DFT results

When gugiaite (Ca2BeSi2O7) is calculated with r2SCAN, quasi-harmonic to first order, at constant pressure, with the electrons' part, if any, the r2SCAN-calculated heat capacity Cp at 300 K is 198 J/(mol K).
We ran PET-OMAD, harmonic (on a structure that the potential relaxed and DFT didn't) on cubic Cs6OTe2 (space group Fm-3m, #225) (element: Cs) and found that its MLIP ratio of the top to the bottom of the first phonon gap (1 if gapless) is 1.17, its ZPE (MLIP) is 13.6 meV per atom, its vibrational entropy at 298 K by a learned potential is 511.2 J/(mol K), its constant-volume heat capacity C_V at 298 K (MLIP, harmonic approximation) is 220.5 J/(mol K), its average vibrational frequency of Cs from a machine-learning potential is 54 cm-1 and its single-axis rms vibrational amplitude of cesium at 298 K with a machine learning interatomic potential is 0.189 angstrom.
When hexagonal Ra2SrAg3Sb3 (space group P6322, #182) (element: Sr) is calculated with PBEsol, harmonic, the ratio of upper to lower edge frequency of the lowest phonon band gap (PBEsol, 1 if no gap) is 1.16, the ZPE (PBEsol) is 16.1 meV per atom, the PBEsol vibrational entropy S_vib at 298 K is 443.7 J/(mol K), the harmonic lattice specific heat at 298 K computed with the PBEsol functional is 220.5 J/(mol K), the PBEsol strontium phonon band center is 78 cm-1 and the one-dimensional root mean square displacement of strontium atoms at 298 K (PBEsol) is 0.128 angstrom.
We ran PBEsol, harmonic on trigonal GdGeSbO6 (space group P312, #149) and found that its PBEsol vibrational entropy S_vib at 298 K is 168.3 J/(mol K), its lowest phonon frequency at cell-doubling q-points (PBEsol, negative if imaginary) is 46 cm-1, its ω_max(Γ) (PBEsol, no NAC) is 681 cm-1, its centroid of the PBEsol phonon density of states is 372 cm-1, its ZPE (PBEsol) is 69.3 meV per atom and its ratio of upper to lower edge frequency of the lowest phonon band gap (PBEsol, 1 if no gap) is 1.03.
When L12 ScGa3 (space group Pm-3m, #221) is calculated with PET-OMAD-S (machine-learned potential), the softest optical mode frequency at q = 0 (negative if unstable) is 123.8 cm-1, the α_V/3 (300 K) is 18.90 10⁻⁶/K, the average Grüneisen parameter at 300 K is 1.847, the C_p(300 K) is 98.16 J/(mol K) and the entropy (298.15 K) is 142.68 J/(mol K).
Experimentally, MnSi (P213) has a band gap of 0 eV (a metal, no gap) and a Sommerfeld coefficient of 36 mJ/(mol K²). When B20 MnSi (space group P213) (j: 1.0, double counting: fixed, kelvin: 600) is calculated with PBEsol+DMFT at 600 K with J = 1 eV and a fixed double counting, paramagnetic, the DMFT-calculated electronic gap of the paramagnet is 0.0 eV, the ratio of the DMFT effective mass to the band mass is 3.5, the electronic specific heat coefficient γ per formula unit from dynamical mean-field theory is 22.3 mJ/(mol K²), the largest screened local moment along one axis from paramagnetic DMFT is 1.5 μB and the maximum instantaneous local moment along a single axis (DMFT) is 2.41 μB.
Experimentally, HfO2 (P21/c) has a linear thermal expansion coefficient of 5.8 10⁻⁶/K (monoclinic, polycrystal, 298 to 1573 K), a heat capacity of 60.3 J/(mol K) (298.15 K, evaluated compilation) and a standard entropy of 14.18 cal/(mol K) (monoclinic, 298 K). When monoclinic HfO2 is calculated with PBEsol, the softest optical mode frequency at q = 0 (negative if unstable) is 118.3 cm-1, the α_V/3 (300 K) is 5.439 10⁻⁶/K, the average Grüneisen parameter at 300 K is 1.136, the C_p(300 K) is 56.70 J/(mol K) and the entropy (298.15 K) is 54.93 J/(mol K).
We ran r2SCAN, harmonic on Be3As2 (space group I-42d) and found that its band-edge frequency ratio f_upper/f_lower of the first phononic bandgap calculated with r2SCAN (1 if no gap exists) is 1.34, its r2SCAN zero-point vibrational energy is 58.3 meV per atom and its vibrational entropy S_vib at 298 K (r2SCAN) is 107.0 J/(mol K).
When V14OsSb (space group Pm-3m) is calculated with PBEsol, quasi-harmonic to first order, at constant pressure, with the electrons' part, if any, the constant-pressure heat capacity at 300 K calculated with PBEsol is 384 J/(mol K).
As measured, NaCoO2 (R-3m) has a linear thermal expansion coefficient of 17.1 10⁻⁶/K (O3-type layered, powder, along c, 300 K, temperature-dependent synchrotron XRD) and a linear thermal expansion coefficient of 9.8 10⁻⁶/K (O3-type layered, powder, in the basal plane, 300 K, temperature-dependent synchrotron XRD). When α-NaCoO2 is calculated with LDA, the softest optical mode frequency at q = 0 (negative if unstable) is 211.2 cm-1, the α_V/3 (300 K) is 9.256 10⁻⁶/K, the in-plane (⊥ c) coefficient of linear thermal expansion at 300 K is 6.173 10⁻⁶/K, the linear thermal expansivity along c at 300 K is 15.42 10⁻⁶/K, the average Grüneisen parameter at 300 K is 1.363 and the C_p(300 K) is 73.68 J/(mol K).
We ran r2SCAN, quasi-harmonic to first order, at constant pressure, with the electrons' part, if any on rhombohedral ThPa2Hf2P5 (space group R-3m, #166) and found that its r2SCAN-calculated heat capacity Cp at 300 K is 234 J/(mol K).
Experiment gives RuO2 (P42/mnm) a linear thermal expansion coefficient of 3.6 10⁻⁶/K (polycrystal, 293 K) and a heat capacity of 56.5 J/(mol K) (298 K). When rutile-type RuO2 is calculated with PET-OMAD-S (machine-learned potential), the α_V/3 (300 K) is 3.585 10⁻⁶/K, the average Grüneisen parameter at 300 K is 0.957, the C_p(300 K) is 53.94 J/(mol K) and the entropy (298.15 K) is 44.43 J/(mol K).
When cubic Co9S8 (space group Fm-3m, #225) is calculated with PBEsol+DMFT at 600 K with a fixed double counting, the relative DMFT spectral weight of the magnetic ions at the poorer gap edge (taken as 0 for no gap or a gap set by a wide band) is 0.0 % and the electronic heat capacity coefficient by DMFT is 19 mJ/(mol K²).
We ran PET-OMAD-S (machine-learned potential) on rhombohedral MgTiSe3 (space group R-3, #148) and found that its softest optical mode frequency at q = 0 (negative if unstable) is 68.45 cm-1, its α_V/3 (300 K) is 14.26 10⁻⁶/K, its average Grüneisen parameter at 300 K is 1.459, its C_p(300 K) is 120.30 J/(mol K) and its entropy (298.15 K) is 179.25 J/(mol K).
We ran r2SCAN+rVV10, quasi-harmonic to first order, at constant pressure on cubic ZrGe (space group Fm-3m, #225) and found that its r2SCAN-calculated heat capacity Cp at 300 K is 47.4 J/(mol K).
As measured, ZrH2 (I4/mmm) has a standard entropy of 35 J/(mol K) (single crystal, 298 K) and a heat capacity of 31 J/(mol K) (single crystal, 298 K). We ran PBEsol, harmonic on ε-ZrH2 and found that its ratio of upper to lower edge frequency of the lowest phonon band gap (PBEsol, 1 if no gap) is 3.96, its ZPE (PBEsol) is 157.9 meV per atom, its PBEsol vibrational entropy S_vib at 298 K is 33.9 J/(mol K) and its harmonic lattice specific heat at 298 K computed with the PBEsol functional is 28.8 J/(mol K).
When Nb (Im-3m) is measured, the linear thermal expansion coefficient is 7.31 10⁻⁶/K (A2 (bcc), 273 to 373 K), the Grüneisen parameter is 1.68 (at normal volume (V/V0 = 1)), the heat capacity is 24.9 J/(mol K) (bcc, 293 K) and the standard entropy is 36.4 J/(mol K) (298.15 K, evaluated compilation). When cubic Nb (space group Im-3m, #229) is calculated with PBEsol, the α_V/3 (300 K) is 7.029 10⁻⁶/K, the average Grüneisen parameter at 300 K is 1.641, the C_p(300 K) is 25.05 J/(mol K) and the entropy (298.15 K) is 35.41 J/(mol K).
When cubic MgLiBi (space group F-43m, #216) is calculated with PBEsol, the softest optical mode frequency at q = 0 (negative if unstable) is 126.7 cm-1, the α_V/3 (300 K) is 29.17 10⁻⁶/K, the average Grüneisen parameter at 300 K is 1.924, the C_p(300 K) is 71.97 J/(mol K) and the entropy (298.15 K) is 109.50 J/(mol K).
As measured, MgO (Fm-3m) has a linear thermal expansion coefficient of 13.5 10⁻⁶/K (mean value), a Grüneisen parameter of 1.541 (rock salt, 300 K), a heat capacity of 37.38 J/(mol K) (300 K) and a standard entropy of 6.44 cal/(mol K) (periclase, 298 K). We ran PBEsol on rocksalt MgO and found that its α_V/3 (300 K) is 10.75 10⁻⁶/K, its average Grüneisen parameter at 300 K is 1.574, its C_p(300 K) is 37.70 J/(mol K) and its entropy (298.15 K) is 27.40 J/(mol K).
When orthorhombic CsCdScSe3 (space group Cmcm, #63) is calculated with r2SCAN+rVV10, harmonic, at constant volume, the r²SCAN-calculated harmonic lattice heat capacity C_v at 298 K is 144.6 J/(mol K).
When Bi2TeO6 (space group P21/c) is calculated with a learned potential, harmonic, on a structure that the potential relaxed and DFT didn't, the MLIP ratio of the top to the bottom of the first phonon gap (1 if gapless) is 1.07, the ZPE (MLIP) is 62.4 meV per atom and the vibrational entropy at 298 K by a learned potential is 203.4 J/(mol K).
As measured, La2O3 (P-3m1) at ambient pressure has a linear thermal expansion coefficient of 11.9 10⁻⁶/K (298 to 1053 K), a heat capacity of 108.78 J/(mol K) (298 K) and a standard entropy of 127.3 J/(mol K) (298.15 K, evaluated compilation). When hexagonal La2O3 (pressurized to 8 GPa) is calculated with PBEsol, the softest optical mode frequency at q = 0 (negative if unstable) is 114.7 cm-1, the α_V/3 (300 K) is 7.956 10⁻⁶/K, the average Grüneisen parameter at 300 K is 1.482, the C_p(300 K) is 106.30 J/(mol K) and the entropy (298.15 K) is 119.00 J/(mol K).
When Li3NiNCl (space group Imm2) is calculated with PET-OMat, harmonic (on a structure that the potential relaxed and DFT didn't), the MLIP ratio of the top to the bottom of the first phonon gap (1 if gapless) is 1.48, the ZPE (MLIP) is 58.0 meV per atom, the vibrational entropy at 298 K by a learned potential is 138.0 J/(mol K) and the constant-volume heat capacity C_V at 298 K (MLIP, harmonic approximation) is 121.2 J/(mol K).
When tetragonal CaZnSbH (space group P4/nmm, #129) is calculated with r2SCAN, quasi-harmonic to first order, at constant pressure, with the electrons' part, if any, the r2SCAN-calculated heat capacity Cp at 300 K is 82.4 J/(mol K).